r²SCAN predicts that Rh5Sc2Si2Zr (space group #127) has an average interband dielectric loss factor ε″ over the 800–2500 nm band of 29.

r²SCAN, with independent particles gives B2CoMnW2 (space group #31) (gap: HSE06, wavelength: 365, period: 100, width: 30, height: 150) a thin-film refractive index (n) at λ = 365 nm of 3.01 and a thin-film extinction coefficient (k) at λ = 365 nm of 2.91.

HSE predicts that Mg2NiSc2 (space group #139) (remark: without LO-TO splitting) has a top zone-centre optical mode of 282 cm-1.

r²SCAN gives PuTiO3Cl (space group C2/m) a m*h,b of 16 mₑ.

r²SCAN predicts that FeO (space group #194) (spins up-up-down) has a density of states N(E) averaged over approximately EF ± 0.4 eV of 0.839 states/eV per atom, a spin polarization around the Fermi energy of -24.44 %, a largest on-site spin moment of 3.379 μB and a total energy with respect to the ferromagnetically initialised state of 179.9 meV per Fe atom. In experiments on FeO (Fm-3m), the ordered moment is 4.03 μB (for Fe, for the composition Fe₀.₉₉O, at 8 K, by neutron diffraction, on a powder).

r²SCAN with HSE06 band edges gives H at an interstitial site in MgO5Sn2 (space group #63) (in the growth that favours it most) a ΔHf (EF = E_VBM + Eg/2) of -0.52 eV.

r²SCAN+rVV10 predicts that Br5Cs3Li2 (space group #44) has a mh* along c of 0.81 mₑ, a hole effective mass along the a axis of 1.7 mₑ and a m*h,b of 21 mₑ.

r²SCAN gives GeLaPd3 (space group #63) (remark: metallic, and in good metals electrons carry most of the heat) a bulk-to-shear modulus ratio of 3.71, a P-wave velocity VP of 4.24 km/s, a transverse sound velocity of 1.89 km/s, a Debye-averaged speed of sound of 2.13 km/s, a T_Debye of 236 K and a glass limit of κ_lat of 0.62 W/mK.

r²SCAN predicts that C2HfNb (space group #123) (remark: doubtful: it includes the strain energy of another functional's geometry) has an enthalpy of formation of -0.94 eV atom⁻¹.

r²SCAN predicts that MgSn3 (space group #221) has a volume of 25.5 Å³/atom.

r²SCAN+rVV10 predicts that NpPu3Rb3S8 (space group #166) has a Bader volume averaged over Rb sites of 28.4 Å^3, a Bader volume averaged over Np sites of 19.3 Å^3, a Bader volume averaged over Pu sites of 20.8 Å^3 and a Bader volume averaged over S sites of 33.1 Å^3.

r²SCAN predicts that a La monovacancy next to a Ge-on-La substitution in hexagonal La2O3 (remark: the host may rearrange around Ge_La–v_La(-4); Ge_La–v_La(-4) may not be converged; Ge_La–v_La can rearrange into a lower defect) has a metastable (3-/4-) defect level above the top of the valence band of 2.31 eV.